Calculated properties

In2ZnGeO6 in No. 146, -2.4% axial strain in the [0001] direction by r2SCAN => volume per atom 11.1 Å3/atom
K2Ag2US4 in C2/m by r2SCAN => U-site μ_spin magnitude (incl. SOC) 1.85 μ_B, net spin moment with SOC 1.91 μB per formula unit
scandium oxide in No. 167, F_i center by the study of a defect (r2SCAN, against HSE06's band edges) => ΔHf of the defect at EF = E_VBM + Eg/2 in its most favorable growth limit 1.57 eV, formation energy of interstitial F at mid-gap, referenced to elemental F -1.66 eV
Ga5CoLa3 in No. 189 by PBEsol => electronic DOS in a window of about ±0.2 eV centered on the Fermi energy 0.685 states/eV per atom
Al2GaInN4 in No. 121, (001) plane strained biaxially by +2.4% by HSE03 => calculated band-gap energy 2.84 eV
L12 Pt3Ti, -2% axial strain in the [111] direction by EAM (force field) => lowest zone-center optical phonon frequency (negative if imaginary) 90.57 cm-1
F-43m ZnS(110) on C2/c Nb2O5(100) by r2SCAN+rVV10 with HSE06 band edges => valence band offset Ev(film) − Ev(substrate) 2.21 eV, conduction band offset Ec(film) − Ec(substrate) 1.51 eV
YScTe2Se2 in P21/c by r2SCAN => crystallographic density Dx 5.40 g/cm3, E_coh 4.48 eV/atom
C16H15N3O6 in No. 1 by r2SCAN+rVV10 => mean Bader basin volume V_Bader of C 8.6 Å^3, mean Bader basin volume V_Bader of H 4.9 Å^3, mean Bader basin volume V_Bader of O 15.9 Å^3, mean Bader basin volume V_Bader of N 10.3 Å^3
Ta3NaO8 in No. 72 by r2SCAN => Fröhlich α (electrons) 2.68, conduction-band polaron binding energy 200 meV, effective mass of the electron polaron 2.2 mₑ, αh 3.20, h⁺ polaron binding energy 244 meV, ⟨ħω_LO⟩ 72 meV
NbTlOBr4 in No. 5, mobile electrons by HSE06 + SOC => thermoelectric power at 300 K and a carrier density of 1e+18 cm⁻³ -579 μV K⁻¹, thermoelectric power at 300 K and a carrier density of 1e+19 cm⁻³ -380 μV K⁻¹, thermoelectric power at 300 K and a carrier density of 1e+20 cm⁻³ -183 μV K⁻¹, thermoelectric power at 300 K and a carrier density of 1e+21 cm⁻³ -29 μV K⁻¹
VCsPS5 in No. 2 by r2SCAN+rVV10 => bulk modulus B 13 GPa
Al3CoMg2 in No. 194 by r2SCAN => cell length a 5.226 Å, lattice constant c 8.114 Å
Ti4Cu3BaO12 in No. 204 by r2SCAN => electron density-of-states effective mass 6.3 mₑ, 300 K effective density of conduction-band states NC 4e+20 cm⁻³, CB1–CB2 separation within the CBM spin channel 0.03 eV, effective mass of holes 3.2 mₑ, hole DOS effective mass 10 mₑ, NV (300 K) 8e+20 cm⁻³
V2Nb4Ge3C3 in No. 15 by r2SCAN => nearest-neighbour V–C distance 2.07 Å, nearest-neighbour Nb–C distance 2.18 Å, nearest-neighbour V–Ge distance 2.65 Å
tribarium silicate in No. 140 by r2SCAN => cell length a 7.298 Å, lattice constant c 11.27 Å; vs measured: a = 7.302, c = 11.218 Å (diffraction)